| Formula | Symmetry | System | Functional | Remark | Result | measured |
|---|---|---|---|---|---|---|
| AgCu2InS4 | I-42m, no. 121 | - | r2SCAN | metallic, and in good metals electrons carry most of the heat | electronic thermal conductivity by Wiedemann Franz at 300 K 19 W/(m K); bulk over shear modulus 5.03; longitudinal sound speed 4.43 km/s; transverse sound speed 1.76 km/s; mean sound speed 1.99 km/s; Debye temperature 216 K; minimum lattice thermal conductivity 0.59 W/(m K) | - |
| ScCoAl5 | P4/mmm, no. 123 | T = 300 K | r2SCAN | metallic, and in good metals electrons carry most of the heat; the lattice part leaves out scattering by electrons, so may be too high | electronic thermal conductivity by Wiedemann Franz at 300 K 68 W/(m K); lattice thermal conductivity 13 W/(m K); isotopically pure lattice thermal conductivity 13 W/(m K); lattice thermal conductivity in 100 nm grains 8.7 W/(m K); lattice thermal diffusivity 5.7 mm²/s; isochoric heat capacity 2.27 MJ/(m³ K); heat capacity weighted anharmonic linewidth percent of frequency 0.76 | - |
| LaRuGe | P4/nmm, no. 129 | - | r2SCAN | metallic, and in good metals electrons carry most of the heat | electronic thermal conductivity by Wiedemann Franz at 300 K 11 W/(m K); bulk over shear modulus 2.00; longitudinal sound speed 3.96 km/s; transverse sound speed 2.17 km/s; mean sound speed 2.42 km/s; Debye temperature 256 K; minimum lattice thermal conductivity 0.59 W/(m K) | - |
| V2P | Pnma, no. 62 | - | r2SCAN | metallic, and in good metals electrons carry most of the heat | electronic thermal conductivity by Wiedemann Franz at 300 K 15 W/(m K); bulk over shear modulus 1.92; longitudinal sound speed 7.95 km/s; transverse sound speed 4.41 km/s; mean sound speed 4.91 km/s; Debye temperature 629 K; minimum lattice thermal conductivity 1.7 W/(m K) | - |
| CoSi2 | Cmce, no. 64 | - | r2SCAN | metallic, and in good metals electrons carry most of the heat | electronic thermal conductivity by Wiedemann Franz at 300 K 85 W/(m K); bulk over shear modulus 1.67; longitudinal sound speed 8.27 km/s; transverse sound speed 4.77 km/s; mean sound speed 5.30 km/s; Debye temperature 685 K; minimum lattice thermal conductivity 1.9 W/(m K) | CoSi2 (Fm-3m): Debye temperature 510 K |
| Pd2NbAl | P4/mmm | - | r2SCAN | metallic, and in good metals electrons carry most of the heat | electronic thermal conductivity by Wiedemann Franz at 300 K 46 W/(m K); bulk over shear modulus 2.48; longitudinal sound speed 5.66 km/s; transverse sound speed 2.90 km/s; mean sound speed 3.24 km/s; Debye temperature 391 K; minimum lattice thermal conductivity 1.0 W/(m K) | - |
| TiW3 | Fm-3m, no. 225 | - | r2SCAN | metallic, and in good metals electrons carry most of the heat | electronic thermal conductivity by Wiedemann Franz at 300 K 97 W/(m K); bulk over shear modulus 2.94; longitudinal sound speed 4.92 km/s; transverse sound speed 2.38 km/s; mean sound speed 2.68 km/s; Debye temperature 318 K; minimum lattice thermal conductivity 0.86 W/(m K) | - |
| YPtIn | P-62m, no. 189 | - | r2SCAN | metallic, and in good metals electrons carry most of the heat | electronic thermal conductivity by Wiedemann Franz at 300 K 17 W/(m K); bulk over shear modulus 3.31; longitudinal sound speed 3.89 km/s; transverse sound speed 1.80 km/s; mean sound speed 2.03 km/s; Debye temperature 217 K; minimum lattice thermal conductivity 0.54 W/(m K) | - |
| Ba2Zn | I4/mmm | - | r²SCAN+rVV10 | metallic, and in good metals electrons carry most of the heat | electronic thermal conductivity by Wiedemann Franz at 300 K (r2SCAN) 16 W/(m K); bulk over shear modulus 1.64; longitudinal sound speed 2.53 km/s; transverse sound speed 1.47 km/s; mean sound speed 1.63 km/s; Debye temperature 139 K; minimum lattice thermal conductivity 0.25 W/(m K) | - |
| CaCo2P2 | I4/mmm, no. 139 | - | r2SCAN | metallic, and in good metals electrons carry most of the heat | electronic thermal conductivity by Wiedemann Franz at 300 K (PBEsol) 37 W/(m K); bulk over shear modulus 1.15; longitudinal sound speed 6.44 km/s; transverse sound speed 4.09 km/s; mean sound speed 4.50 km/s; Debye temperature 555 K; minimum lattice thermal conductivity 1.4 W/(m K) | - |
| LaCr4Al8 | I4/mmm, no. 139 | - | r2SCAN | metallic, and in good metals electrons carry most of the heat | electronic thermal conductivity by Wiedemann Franz at 300 K (PBEsol) 8.4 W/(m K); bulk over shear modulus 1.14; longitudinal sound speed 6.87 km/s; transverse sound speed 4.37 km/s; mean sound speed 4.81 km/s; Debye temperature 558 K; minimum lattice thermal conductivity 1.3 W/(m K) | - |
| TiGe | Cmcm, no. 63 | - | r2SCAN | metallic, and in good metals electrons carry most of the heat | electronic thermal conductivity by Wiedemann Franz at 300 K 19 W/(m K); bulk over shear modulus 1.94; longitudinal sound speed 6.00 km/s; transverse sound speed 3.32 km/s; mean sound speed 3.70 km/s; Debye temperature 437 K; minimum lattice thermal conductivity 1.1 W/(m K) | - |
| Cu2TiGa | Fm-3m | - | r2SCAN | metallic, and in good metals electrons carry most of the heat | electronic thermal conductivity by Wiedemann Franz at 300 K 40 W/(m K); bulk over shear modulus 2.88; longitudinal sound speed 5.38 km/s; transverse sound speed 2.62 km/s; mean sound speed 2.94 km/s; Debye temperature 370 K; minimum lattice thermal conductivity 1.1 W/(m K) | - |
| Ho3Pd4Ge4 | Immm | - | r2SCAN | metallic, and in good metals electrons carry most of the heat | electronic thermal conductivity by Wiedemann Franz at 300 K 9.9 W/(m K); bulk over shear modulus 1.92; longitudinal sound speed 4.62 km/s; transverse sound speed 2.56 km/s; mean sound speed 2.85 km/s; Debye temperature 322 K; minimum lattice thermal conductivity 0.78 W/(m K) | - |
| B2 YZn | Pm-3m | - | r2SCAN | metallic, and in good metals electrons carry most of the heat | electronic thermal conductivity by Wiedemann Franz at 300 K 19 W/(m K); bulk over shear modulus 1.74; longitudinal sound speed 4.53 km/s; transverse sound speed 2.58 km/s; mean sound speed 2.87 km/s; Debye temperature 302 K; minimum lattice thermal conductivity 0.67 W/(m K) | Debye temperature 306.8 K (single crystal, from elastic constants, single-crystal elastic constants) |
| MnGe | P6/mmm, no. 191 | - | r2SCAN | metallic, and in good metals electrons carry most of the heat | electronic thermal conductivity by Wiedemann Franz at 300 K (PBEsol) 32 W/(m K); bulk over shear modulus 1.51; longitudinal sound speed 5.87 km/s; transverse sound speed 3.48 km/s; mean sound speed 3.86 km/s; Debye temperature 463 K; minimum lattice thermal conductivity 1.2 W/(m K) | - |
| ZrAgZn | P63/mmc, no. 194 | - | r2SCAN | metallic, and in good metals electrons carry most of the heat | electronic thermal conductivity by Wiedemann Franz at 300 K 22 W/(m K); bulk over shear modulus 2.59; longitudinal sound speed 4.50 km/s; transverse sound speed 2.27 km/s; mean sound speed 2.54 km/s; Debye temperature 291 K; minimum lattice thermal conductivity 0.74 W/(m K) | - |
| V3Mo5 | Im-3m, no. 229 | - | r2SCAN | metallic, and in good metals electrons carry most of the heat | electronic thermal conductivity by Wiedemann Franz at 300 K 140 W/(m K); bulk over shear modulus 2.63; longitudinal sound speed 6.48 km/s; transverse sound speed 3.25 km/s; mean sound speed 3.65 km/s; Debye temperature 444 K; minimum lattice thermal conductivity 1.2 W/(m K) | - |
| Nb4AuGaC2 | P-6m2, no. 187 | - | r2SCAN | metallic, and in good metals electrons carry most of the heat | electronic thermal conductivity by Wiedemann Franz at 300 K 25 W/(m K); bulk over shear modulus 1.99; longitudinal sound speed 5.97 km/s; transverse sound speed 3.28 km/s; mean sound speed 3.65 km/s; Debye temperature 444 K; minimum lattice thermal conductivity 1.2 W/(m K) | - |
| BaPd2Si2 | Cmcm | - | r2SCAN | metallic, and in good metals electrons carry most of the heat | electronic thermal conductivity by Wiedemann Franz at 300 K 24 W/(m K); bulk over shear modulus 2.12; longitudinal sound speed 4.15 km/s; transverse sound speed 2.23 km/s; mean sound speed 2.49 km/s; Debye temperature 263 K; minimum lattice thermal conductivity 0.60 W/(m K) | - |